Q: What does r2SCAN give for B20 CoSi [P213]?
A: The minimum Grüneisen parameter of zone-center modes above 50 cm⁻¹ is 1.22, the Grüneisen constant of the highest-wavenumber vibration at the Brillouin zone centre is 1.68, the dω/dP of the highest-frequency Γ-point mode is 3.02 cm⁻¹ per GPa, the highest zone-centre vibrational wavenumber excluding the longitudinal-optical (LO) shift is 441 cm^-1, the dω/dP of the highest Raman-active mode is 3.02 cm⁻¹ per GPa and the B (hydrostatic compression) is 246 GPa.
When CoSi (P213) is measured, the highest zone-centre phonon is 423.4 cm⁻¹ (B20 cubic, single crystal, 40 K, inelastic neutron scattering).